Simulation summary

SrLaNi2N2 [P-4m2] was studied in PBEsol+DMFT, where its electronic heat capacity coefficient γ equals 13.134 mJ/(mol K²).

Within PBEsol+DMFT, Ti3Sn [Pmmn] (+2% uniaxial strain along [001]) is found to have an electronic heat capacity coefficient γ of 14.940 mJ/(mol K²).

Cr1 O3 Zn1 [R-3, rhombohedral] was studied in PBEsol+DMFT, where its electronic heat capacity coefficient γ equals 51.10 mJ/(mol K²).

Within PBEsol+DMFT, Ni4GaSn2Sb [I4/mmm] is found to have an electronic heat capacity coefficient γ of 16.040 mJ/(mol K²).

Ag2 Co1 Ir1 Te4 [P2/m, monoclinic] was studied in PBEsol+DMFT, where its electronic heat capacity coefficient γ equals 5.920 mJ/(mol K²).

C1 Hf3 N4 Ti2 [P-6m2, hexagonal] was studied in PBEsol+DMFT, where its electronic heat capacity coefficient γ equals 11.49 mJ/(mol K²).

A15 V3Ni was studied in PBEsol+DMFT, where its electronic heat capacity coefficient γ equals 17.824 mJ/(mol K²).

Within PBEsol+DMFT, IrCu2Te6 [P-31m] is found to have an electronic heat capacity coefficient γ of 11.907 mJ/(mol K²).

Within PBEsol+DMFT, Co1 Pd1 [Pmma, orthorhombic] (pressurized to 20 GPa) is found to have an electronic heat capacity coefficient γ of 55.50 mJ/(mol K²).

Within PBEsol+DMFT, Hf1 Nb1 Se2 Te2 [P3m1, trigonal] is found to have an electronic heat capacity coefficient γ of 10.716 mJ/(mol K²).

Zr3FeN [Cmcm] was studied in PBEsol+DMFT, where its electronic heat capacity coefficient γ equals 9.790 mJ/(mol K²).

Within PBEsol+DMFT, Ag2 Pd3 Sb1 [Cmmm, orthorhombic] is found to have an electronic heat capacity coefficient γ of 5.814 mJ/(mol K²).

Within PBEsol+DMFT, V2MoTe6 [C2/m] (-2.25% uniaxial strain along [010]) is found to have an electronic heat capacity coefficient γ of 11.745 mJ/(mol K²).

Within PBEsol+DMFT, Co5Ge3 [Cmmm] (-1.2% biaxial strain in the (010) plane) is found to have an electronic heat capacity coefficient γ of 27.696 mJ/(mol K²).

In the lab, FeS (P4/nmm) shows a Sommerfeld coefficient of 5.1 mJ/(mol K²) (at a low temperature, from the heat capacity, on a single crystal). Within PBEsol+DMFT, FeS (ferrous sulfide) [P4/nmm, tetragonal] (under uniaxial strain of -1% in the [100] direction) is found to have an electronic heat capacity coefficient γ of 3.110 mJ/(mol K²).

Sr2CuO2Se [P4/mmm] was studied in PBEsol+DMFT, where its electronic heat capacity coefficient γ equals 5.208 mJ/(mol K²).